Calculated properties

At the r2SCAN+rVV10 level, rhombohedral Tl2InGaBr6 [R-3, no. 148] shows an average volume per atom of 32.8 Å^3/atom.
At the MACE-MPA-0 (machine-learned potential) level, Ruddlesden-Popper Ba2SnO4 [I4/mmm, no. 139] (uniaxial strain ∥ [110]: -1%) shows an average volume per atom of 16.9 Å^3/atom. In the lab, unstrained Ba2SnO4 (I4/mmm) shows a volume of 16.17 Å³/atom (diffraction).
At the r2SCAN+rVV10 level, triclinic C16H13IOSe [P-1, no. 2] shows an average volume per atom of 10.8 Å^3/atom.
At the DFT-r2SCAN level, tetragonal Ti2MoNi [P4/mmm, no. 123] shows an average volume per atom of 14.6 Å^3/atom.
According to DFT-PBEsol, orthorhombic K2AuBi [Cmcm, no. 63] has an average volume per atom of 34.4 Å^3/atom.
According to optB86b-vdW, Al2Te3 [Pmmn] has an average volume per atom of 32.7 Å^3/atom.
At the GFN1-xTB (tight binding) level, Ga8P7As [Fmm2] shows an average volume per atom of 22.7 Å^3/atom.
According to DFT-r2SCAN, Nb5Sn [Cmmm] has an average volume per atom of 18.5 Å^3/atom.